TaKOCl4 (C2/m, No. 12); r2SCAN; mean atomic volume 24.7 Å^3/atom
Y3PbS4 (Pm-3m); LDA; K0 95 GPa
strontium niobium oxide SrNb2O6 (P-3, No. 147); HSE06; calculated band gap 5.48 eV [measured: SrNb2O6 (P21/c): band gap 4.18 eV (powder, UV-vis diffuse reflectance absorption edge)]
Ba3K3AsP2 (P-62m, No. 189); r2SCAN+rVV10; mean atomic volume 33.0 Å^3/atom